r2SCAN+D4 predicts that nickel orthosilicate spinel (remark: in its own antiferromagnetic order) has a magnetization M of 0.00 μ_B/atom.
r2SCAN meta-GGA predicts that La5Rh2O12 (space group C2/m) has a magnetization M of 0.00 μ_B/atom.
rev-vdW-DF2 predicts that Pb2La4I2Cl (space group P-3m1) has a magnetization M of 0.00 μ_B/atom.
As measured, MnAlGe (P4/nmm) has a saturation moment per atom of 0.567 μB (Cu2Sb type). r2SCAN meta-GGA gives Cu2Sb-type manganese aluminum germanide (space group P4/nmm) a magnetization M of 0.80 μ_B/atom.
r2SCAN meta-GGA gives KLiFe2P2 (space group P4mm) a magnetization M of 0.00 μ_B/atom.
r2SCAN meta-GGA predicts that Ta3Cr (space group Pm-3n) (on the lattice of Mo3Cr) (remark: doubtful: two programs disagree under PBEsol) has a magnetization M of 0.39 μ_B/atom.
r2SCAN+U predicts that Na2Fe(SO4)F3 (space group P21/m) has a magnetization M of 0.00 μ_B/atom.
r2SCAN meta-GGA predicts that EuTa2O6 (space group Pnma) has a magnetization M of 0.00 μ_B/atom.
r2SCAN meta-GGA gives MnPuO4(OH)2 (space group Cm) a magnetization M of 0.50 μ_B/atom.
r2SCAN meta-GGA predicts that HoCuIn (space group P-62m) (remark: 4f moments left out) has a magnetization M of 0.00 μ_B/atom.
r2SCAN meta-GGA gives CaPt (space group Pnma) a magnetization M of 0.00 μ_B/atom.
r2SCAN meta-GGA predicts that SiB5C (space group C2/m) has a magnetization M of 0.00 μ_B/atom.
r2SCAN+rVV10 gives C16H20Br6N6O2Re (space group P-1) a magnetization M of 0.06 μ_B/atom.
r2SCAN+rVV10 gives CsFeTiSe3 (space group P21/m) a magnetization M of 0.50 μ_B/atom.
TM gives LaCrH6 (space group R-3m) a magnetization M of 0.00 μ_B/atom.
r2SCAN meta-GGA gives beta-NaFeO2-type lithium thiogallate a magnetization M of 0.00 μ_B/atom.
r2SCAN+U gives NaAgNpBr6 (space group P-31c) a magnetization M of 0.00 μ_B/atom.
r2SCAN+rVV10 predicts that Li7O2F3 (space group I4/mmm) has a magnetization M of 0.00 μ_B/atom.
In the lab, FeBr2 (P-3m1) shows a saturation moment per atom of 1.416 μB (in a saturating field, 4.2 K, magnetization above the metamagnetic transition at 3.15 T). r2SCAN+U+rVV10 gives iron(II) bromide (space group P-3m1) (remark: in its own antiferromagnetic order) a magnetization M of 0.00 μ_B/atom.
DFT (PBEsol) predicts that ZrCuAl (space group Imma) (remark: doubtful: two programs disagree under PBEsol) has a magnetization M of 0.19 μ_B/atom.
DFT (PBEsol) gives D019 WCo3 (space group P63/mmc) (+3% biaxial strain in the (10-10) plane) a magnetization M of 0.21 μ_B/atom.
HSEsol predicts that Cs8Sm7ScGe8Se32 (space group P1) (remark: 4f moments left out) has a magnetization M of 0.00 μ_B/atom.
DFT (PBEsol) gives the (0001) face of manganese(II) nitride (space group R-3c) (6.8 Å film) a magnetization M of 0.96 μ_B/atom.
LAK predicts that RbFeF6 (space group R-3m) (on the lattice of RbRuF6) has a magnetization M of 0.38 μ_B/atom.
r2SCAN+U predicts that vanadium(III) oxyfluoride (space group Cmmm) has a magnetization M of 0.00 μ_B/atom.
DFT (PBEsol) gives RuTi2O6 (space group P312) (-0.75% biaxial strain in the (0001) plane) a magnetization M of 0.21 μ_B/atom.
r2SCAN meta-GGA predicts that FeCo5Ga4 (space group P4/mmm) has a magnetization M of 0.50 μ_B/atom.
r2SCAN meta-GGA gives TaW3C4 (space group P-6m2) a magnetization M of 0.00 μ_B/atom.
r2SCAN+rVV10 predicts that ordered In0.75Al0.25Bi (space group P-43m) has a magnetization M of 0.00 μ_B/atom.
WC predicts that manganese gallium selenide (space group I-4) (+1% uniaxial strain along [001]) has a magnetization M of 0.71 μ_B/atom.
r2SCAN meta-GGA gives TaIrSn (space group F-43m) a magnetization M of 0.00 μ_B/atom.
r2SCAN meta-GGA gives Ra4LaIr3O12 (space group C2/m) a magnetization M of 0.00 μ_B/atom.